Computed values

At the HSE06 level, Hg$_{3}$As$_{2}$O$_{2}$F$_{8}$ (space group No. 2) shows a calculated least direct gap of 0.89 eV. According to r²SCAN, CaMg$_{3}$Zn$_{2}$As$_{4}$ (space group No. 164) has a calculated least direct gap of 1.43 eV. According to HSE06, KCdAs (space group No. 187) has a calculated least direct gap of 0.45 eV. At the HSE06 level, K$_{4}$CdAs$_{2}$ (space group No. 166) shows a calculated least direct gap of 1.37 eV. According to HSE06, Rb2AuBi (space group Cmcm) has a calculated least direct gap of 1.49 eV. According to HSE06, PdBr$_{2}$ (space group No. 14) has a calculated least direct gap of 1.92 eV. According to HSE06, defect chalcopyrite HgGa$_{2}$Te$_{4}$ has a calculated least direct gap of 1.47 eV. At the r²SCANh level, BaAl$_{4}$S$_{7}$ (space group No. 42) shows a calculated least direct gap of 3.67 eV, a density of 2.87 g/cm³ and an energy above competing phases of 19 meV/atom. At the HSE06 level, Li2GeTeO6 (space group R3) shows a calculated least direct gap of 5.47 eV. Experiment gives it a band gap of 4.65 eV (powder, diffuse reflectance). According to HSE06, NaTl$_{2}$BiCl$_{6}$ (space group No. 225) has a calculated least direct gap of 4.39 eV. According to HSE06, Cs$_{2}$LuF$_{5}$ (space group No. 38) has a calculated least direct gap of 8.35 eV. At the HSE06 level, Zn$_{3}$Ir$_{4}$Te$_{9}$ (space group No. 146) shows a calculated least direct gap of 0.63 eV. At the HSE06 level, MnAlSb$_{2}$O$_{6}$ (space group No. 1) shows a calculated least direct gap of 2.55 eV. According to r²SCANh, Pb2ZrSnO6 (space group R3m) has a calculated least direct gap of 4.17 eV, a density of 8.47 g/cm³ and an energy above competing phases of 48 meV/atom. According to HSE06, TlCdO$_{2}$Cl (space group No. 11) has a calculated least direct gap of 1.97 eV, a density of 6.13 g/cm³ and an energy above competing phases of 123 meV/atom. According to HSE06, Cs2LiYBi2 (space group P42/nmc) has a calculated least direct gap of 1.85 eV.